Simulation summary

DFT (r2SCAN) run on CsAu(OH)2 in P1, triclinic finished: theoretical density = 5.65 g/cm^3, energy relative to the most stable decomposition products = 55 meV/atom, E_coh per atom = 3.42 eV/atom
DFT (r2SCAN) run on potassium ferrite (KFeO2) in I-42d, tetragonal finished: theoretical density = 3.38 g/cm^3, E_coh per atom = 4.60 eV/atom
DFT (r2SCAN) run on Rb2Na3(N3)5 in P-1, triclinic finished: theoretical density = 2.26 g/cm^3, E_coh per atom = 3.96 eV/atom
r²SCAN+rVV10 run on Ca2O(OH)2 in R-3m, rhombohedral finished: theoretical density = 2.74 g/cm^3, E_coh per atom = 4.91 eV/atom
DFT (r2SCAN) run on Yb2PtS4 in Cmmm finished: theoretical density = 6.97 g/cm^3, energy relative to the most stable decomposition products = 103 meV/atom, E_coh per atom = 4.63 eV/atom, DOS(EF) = 0.76 per eV per atom
r²SCAN+rVV10 run on BaP2O6 in P21/c finished: theoretical density = 3.96 g/cm^3, energy relative to the most stable decomposition products = -27 meV/atom, E_coh per atom = 5.72 eV/atom; vs measured: BaP2O6 (amorphous): density 3.66 g/cm³ (melt-quenched glass)
r²SCAN+U run on V3Tc2F15 in C2, monoclinic finished: theoretical density = 3.45 g/cm^3, energy relative to the most stable decomposition products = 19 meV/atom, DOS(EF) = 0.11 per eV per atom
DFT (r2SCAN) run on LiWN2 in P63/mmc finished: theoretical density = 9.46 g/cm^3, energy relative to the most stable decomposition products = 108 meV/atom, E_coh per atom = 5.47 eV/atom, DOS(EF) = 0.44 per eV per atom
DFT-PBE run on O3-sodium cobalt oxide finished: theoretical density = 4.903 g/cm^3, average nearest-neighbor distance = 2.050 Å, unit-cell edge length a = 2.927 Å, c = 15.60 Å, Co-site bond length averaged over the 6 nearest neighbours = 1.952 Å; vs measured: a = 2.889, c = 15.609 Å (O3 three-layer trigonal, single crystal, hexagonal setting, single-crystal diffraction)
DFT (r2SCAN) run on Y4Rh4Si7 in Cmcm, orthorhombic finished: theoretical density = 6.04 g/cm^3, energy relative to the most stable decomposition products = 54 meV/atom, E_coh per atom = 5.74 eV/atom, DOS(EF) = 0.36 per eV per atom
r²SCAN+rVV10 run on Pd3BrCl5 in P-1, triclinic finished: theoretical density = 4.51 g/cm^3, energy relative to the most stable decomposition products = 40 meV/atom, E_coh per atom = 2.99 eV/atom
DFT (r2SCAN) run on Li3Pt2 in R-3m finished: theoretical density = 9.51 g/cm^3, energy relative to the most stable decomposition products = 117 meV/atom, E_coh per atom = 3.69 eV/atom, DOS(EF) = 0.67 per eV per atom
DFT (r2SCAN) run on ZrTi4Zn2 in I4/mmm, tetragonal finished: theoretical density = 5.71 g/cm^3, E_coh per atom = 4.05 eV/atom, DOS(EF) = 0.69 per eV per atom
r²SCAN+rVV10 run on Ra2Ca2Hg in Immm, orthorhombic finished: theoretical density = 5.27 g/cm^3, E_coh per atom = 1.87 eV/atom
DFT-PBE run on Dy2GeTe in R-3m finished: theoretical density = 7.91 g/cm^3, energy relative to the most stable decomposition products = -95 meV/atom, DOS(EF) = 0.15 per eV per atom
DFT (r2SCAN) run on Mg3SiS4Br2 in Pnma, orthorhombic finished: theoretical density = 2.97 g/cm^3, energy relative to the most stable decomposition products = 17 meV/atom, E_coh per atom = 3.85 eV/atom
DFT (r2SCAN) run on montroydite (mercury(II) oxide) finished: theoretical density = 10.78 g/cm^3, energy relative to the most stable decomposition products = -350 meV/atom; vs measured: density 11.23 g/cm³ (orthorhombic)
DFT-PBEsol run on rock salt lithium chloride finished: theoretical density = 2.172 g/cm^3, average nearest-neighbor distance = 2.530 Å, unit-cell edge length a = 5.061 Å, Li-site bond length averaged over the 6 nearest neighbours = 2.530 Å; vs measured: density 2.1 g/cm³ (given as relative density), a = 5.13 Å (rock-salt (B1), 298 K)
DFT (r2SCAN) run on KSnAs in P63mc, hexagonal finished: theoretical density = 4.07 g/cm^3, energy relative to the most stable decomposition products = -38 meV/atom, E_coh per atom = 2.83 eV/atom
rev-vdW-DF2 run on indium(I) chloride (InCl) in Cmcm, orthorhombic finished: theoretical density = 4.27 g/cm^3, energy relative to the most stable decomposition products = -22 meV/atom; vs measured: density 4.18 g/cm³ (red form)
DFT (r2SCAN) run on Mg5Cu3Sb5 in I-4m2, tetragonal finished: theoretical density = 5.39 g/cm^3, energy relative to the most stable decomposition products = 42 meV/atom, E_coh per atom = 2.85 eV/atom, DOS(EF) = 0.25 per eV per atom
DFT (r2SCAN) run on Na2SnTeO6 in P21/c, monoclinic finished: theoretical density = 5.65 g/cm^3, energy relative to the most stable decomposition products = 43 meV/atom, E_coh per atom = 4.11 eV/atom
DFT (r2SCAN) run on hexagonal lanthana finished: theoretical density = 6.59 g/cm^3, energy relative to the most stable decomposition products = -448 meV/atom, E_coh per atom = 6.96 eV/atom; vs measured: density 6.51 g/cm³ (hexagonal, X-ray), cohesive energy 7.03 eV per atom (with the zero-point motion left in, extrapolated to 0 K, from enthalpies of formation and atomisation)
r²SCAN+rVV10 run on TeOF2 in Pnma, orthorhombic finished: theoretical density = 5.48 g/cm^3, energy relative to the most stable decomposition products = 17 meV/atom, E_coh per atom = 3.63 eV/atom